monoclinic V4Ba3O13 (C2/c, No. 15); Boltzmann equation in the hybrid HSE06; mean relative phonon linewidth at room temperature (BTE, HSE06): 9.66 %
BeF2 (10-11) (P3121)/NaBr (100) (Fm-3m) interface; r2SCAN+rVV10; work of separation (WoS): 0.564 J/m2; minimum interfacial distance: 2.12 Å
monolayer SnS2 on Sc(0001); r2SCAN+rVV10 with HSE06 band edges (remark: the sheet didn't stay whole; this method failed a lab check: a barrier's change between two contacts, against spectra); ΦBn: 1.03 eV; ΦBp: 1.43 eV
tetragonal Ga3InN4 (P-4m2, No. 115), ε_[100] = +1.5%, uniaxial; MN15-L; calculated band-gap energy: 1.10 eV [lab value: Ga3InN4 (alloy, P63mc): band gap = 2.55 eV (film, 105 nm, 295 K, optical transmission)]